First-principles data

DFT (r2SCAN) run on Cs2GeSe3 in C2/m finished: density ρ = 4.11 g/cc, ΔE vs. competing phases = -32 meV atom⁻¹, atomization energy per atom = 3.21 eV atom⁻¹ [measured: Cs2GeSe3 (monoclinic): density = 4.232 g/cm³ (single crystal, calculated from X-ray cell)]
DFT (r2SCAN) run on Sr3AlSbO7 in I4mm finished: ab-plane hole mass = 0.93 m0
SCAN run on Zn3P2S8 in P-4n2 finished: calculated min. direct gap = 2.74 eV [measured: band gap = 3.12 eV (optical)]
hybrid DFT (HSE06) run on chalcopyrite zinc tin phosphide in I-42d, zinc-site aluminum finished: (+/0) charge transition level above the VBM = 1.66 eV, (+/0) charge transition level below the CBM = 0.01 eV
DFT (r2SCAN) run on Pd2B in Pnnm, +2% uniaxial strain parallel to [001] finished: volume = 13 Å3/atom [measured: unstrained Pd2B (Pnnm): volume = 12.47 Å³/atom (diffraction)]
DFT (r2SCAN) run on KLa2NbO6 in C2/m finished: absolute value of the nuclear quadrupole coupling constant of niobium = 69.1 MHz, frequency of the uppermost Nb NQR line = 11.5 MHz
hybrid DFT (HSE06) run on Ru2Rh2Co in Immm (remark: doubtful) finished: ΔHf = 0.0 eV atom⁻¹
DFT (r2SCAN) run on CaLaAg2 in Fm-3m finished: Ca–Ag nearest-neighbor distance = 3.25 angstrom, La–Ag nearest-neighbor distance = 3.25 angstrom